Calculations on Ti4V2O11 [P-1] (temperature: 300) with r2SCAN+U (remark: without scattering by spins) yield a largest eigenvalue of κ_lat (r2SCAN+U, phonon BTE, T = 300 K) of 4.93 W m⁻¹ K⁻¹, a κ_l,avg (300 K, isotopically pure, BTE, r²SCAN+U) of 4.24 W m⁻¹ K⁻¹, a κ_ph,a (300 K, r2SCAN+U BTE) of 4.38 W m⁻¹ K⁻¹, a r2SCAN+U phonon thermal conductivity in the b direction at 300 K from the Boltzmann transport equation of 4.08 W m⁻¹ K⁻¹ and a κ_L along c at 300 K (r2SCAN+U, phonon BTE) of 3.88 W m⁻¹ K⁻¹.
With r2SCAN, we obtain for BaPt3Ga4 [P4/mmm] a DOS at E_F with SOC of 0.44 per eV per atom.
Calculations on the vacancy-W pair (V_Hf–W_Hf) in ordered Hf0.5Zr0.5O2 [Pc] (ordered alloy structure) with r2SCAN (remark: W_Hf–v_Hf can rearrange into a lower defect; v_Hf can rearrange into a lower defect; a level of W_Hf–v_Hf may be missing) yield a binding energy ((W_Hf–V_Hf)′′ formed from W_Hf^•• + V_Hf′′′′, positive if bound) of 1.62 eV and a binding energy ((W_Hf–V_Hf)′′′ formed from W_Hf^• + V_Hf′′′′, positive if bound) of 0.84 eV.
Calculations on the (110) surface of MgRh2Al [P4/mmm] (4.2 Å film) with WC yield a work function Φ of 4.29 eV.
Calculations on conduction-band electrons in RbSc(SO4)2 [P-3m1] with HSE06 + SOC yield a thermoelectric power at 600 K and a carrier density of 1e+18 cm⁻³ of -645 μV K⁻¹, a thermoelectric power at 600 K and a carrier density of 1e+19 cm⁻³ of -447 μV K⁻¹, a thermoelectric power at 600 K and a carrier density of 1e+20 cm⁻³ of -252 μV K⁻¹ and a thermoelectric power at 600 K and a carrier density of 1e+21 cm⁻³ of -94 μV K⁻¹.
Calculations on conduction-band electrons in Ag2HgSiTe3Se [Cm] with r2SCAN + SOC (remark: The undoped crystal's own electrons and holes change the coefficient by 10 μV/K or more up to 10¹⁸ per cm³ at 600 K and up to 10¹⁹ at 900 K, and the second set's often at heavier doping and lower temperature too. Those values hang on the gap, and on giving electrons and holes the same relaxation time. r2SCAN usually makes a gap too narrow. HSE06 gives these bands a gap of 0.83 eV) yield a thermoelectric power at 300 K and a carrier density of 1e+18 cm⁻³ of -336 μV K⁻¹, a thermoelectric power at 300 K and a carrier density of 1e+19 cm⁻³ of -170 μV K⁻¹, a thermoelectric power at 300 K and a carrier density of 1e+20 cm⁻³ of -78 μV K⁻¹ and a thermoelectric power at 300 K and a carrier density of 1e+21 cm⁻³ of -20 μV K⁻¹.
Calculations on K2Ta2SeS3 [P3m1] with r2SCAN (remark: doubtful) yield a relative permittivity ε_r (electronic contribution, averaged over directions) of 10.04 and a direction-averaged n(0) of 3.168.
Calculations on LaAg2CuF8 [P-1] with HSE06 yield a largest unsigned sphere-projected magnetic moment among copper sites of 0.79 μB and a largest unsigned sphere-projected magnetic moment among silver sites of 0.33 μB.
Calculations on ordered Hf0.2Ti0.8Rh [P4/mmm] with r2SCAN yield a volume of 15.2 A^3/atom.
Calculations on P-3m1 SrMg2N2(0001) on F-43m CdTe(110) with r2SCAN+rVV10 with HSE06 band edges yield a VBM of SrMg2N2 relative to CdTe of -0.0661 eV and a CBM of SrMg2N2 relative to CdTe of 1.59 eV.
Calculations on IrGaB [Cmcm] with r2SCAN yield a magnitude of the B quadrupole coupling constant of 1.09 MHz and a highest B NQR frequency of 0.550 MHz.
With PBEsol, we obtain for Fe2PtAl3 [P4/mmm] (uniaxial [100] strain of +1%) a volume of 12.3 A^3/atom.
With r2SCAN+rVV10, we obtain for Cs2TlCu2Cl6 [C2/m] a μ_0M of 0.034 T and a spin polarization of the density of states at the Fermi level of -100 %.
Calculations on ZrMn4In [F-43m] (spins up-up-down-down) with PBEsol yield a volume of 13.7 A^3/atom.
With HSE06, we obtain for C on B's site in HoMoB4 [Pbam] (site 4h at 0.11 0.55 0.5) (remark: further charges may be stable; 4f levels left out) a (+/0) donor level above the valence band of 0.51 eV and a (+/0) donor level below the conduction band of 0.00 eV.
Calculations on LiVPtHg [F-43m] with optB88-vdW yield a bulk modulus B of 131 GPa.
With r2SCAN+rVV10, we obtain for Ge2Sb2Te5(0001) (P-3m1) on BaGeO3(001) (P212121) an ideal work of separation (W_sep) of 0.29 J/m^2, a shortest film–substrate distance of 3.11 Å and an interface dipole of 0.52 eV.
With r2SCAN, we obtain for Cs2LiHg3F12 [R-3] an n-type DOS effective mass of 23 m_0, a conduction-band effective DOS at 300 K of 2.8e+21 per cm³, a gap to the next-higher conduction band in the same spin channel of 0.00 eV, a m_h of 38 m_0, a hole density-of-states effective mass of 23 m_0 and a 300 K effective density of valence-band states N_V of 2.7e+21 per cm³.
With r2SCAN+rVV10, we obtain for ordered In0.25Al0.75Sb [P-43m] (T/K = 300) a frequency at which the normalised accumulated lattice thermal conductivity reaches 50% of 39 cm^-1 and a frequency at which the normalised accumulated lattice thermal conductivity reaches 90% of 90 cm^-1.
Calculations on ordered BeS0.5Se0.5 [P-4m2] (3 GPa) with HSE06 (remark: without LO-TO splitting) yield a highest Γ-point phonon frequency of 663 cm^-1.
With PET-OMat-S (machine-learned potential), we obtain for Ni4PdAl3 [P4/mmm] a volume of 12.3 A^3/atom.
Calculations on the (011) facet of KNa11Al4F24 [P1] with r2SCAN (remark: perhaps lowered by a distortion) yield a γ_surf of 0.52 J/m^2.
With r2SCAN, we obtain for the (10-11) facet of Rb4Hf4Ge3O16 [R3m] (remark: may be polar) a γ_surf of 0.76 J/m^2.
Calculations on CsAgPSe3 [P21/c] with r2SCAN+rVV10 yield a C44 of 12.9 GPa, a C55 of 6.0 GPa, a C66 of 8.0 GPa, a C15 of -6.4 GPa, a C25 of 1.8 GPa and a C35 of 1.4 GPa.
Calculations on conduction-band electrons in SrNH [Pnma] with r2SCAN + SOC yield a maximum power factor divided by relaxation time at 300 K of 10 ×10¹⁰ W/(m K² s), a maximum power factor divided by relaxation time at 600 K of 31 ×10¹⁰ W/(m K² s) and a maximum power factor divided by relaxation time at 900 K of 60 ×10¹⁰ W/(m K² s).
With r2SCAN+rVV10, we obtain for C8H12CdCl2N6O6 [P-1] a bulk modulus B of 19 GPa.
Calculations on the (112) facet of AgIn3As2S2 [P-4m2] (top layer S (out of AsS), then In, As (out of AsS) and AgIn, from the bulk band edges) with HSE06 yield a surface IP of 6.00 eV.
Calculations on CuAgZn [Imm2] with r2SCAN yield a Drude plasma frequency of 8.85 eV, an rms Fermi velocity ⟨v_F²⟩^(1/2) of 13.0 ×10⁵ m/s, a ρλ of 8.29 ×10⁻¹⁶ Ω m², a lowest Drude plasma frequency of 8.09 eV, a max. plasma freq. of 9.22 eV and a figure of merit ρλ along the optimal transport axis of 7.70 ×10⁻¹⁶ Ω m².
With vdW-DF2, we obtain for Mg2Al2Te4Se [P-3m1] (uniaxial [1-100] strain of -0.5%) a lowest zone-centre optic mode frequency (negative when imaginary) of -33.85 cm^-1.
Calculations on RbMgSb [P4/nmm] (1 GPa) with PBEsol (remark: without LO-TO splitting) yield a highest Γ-point phonon frequency of 265 cm^-1.
Calculations on the (10-11) facet of Ca4Pd2Au [R-3m] (12.7 Å thick film) with HSE06 (remark: doubtful: it includes the strain energy of another functional's geometry) yield a γ_surf of 0.71 J/m^2.
With PBE0, we obtain for 3R-CuCrO2 a C33 of 486 GPa, a C44 of 28.6 GPa and a C66 of 87.0 GPa. Experiment gives CuCrO2 (R-3m) a C33 of 470 GPa (experimental value quoted from Aktas et al.).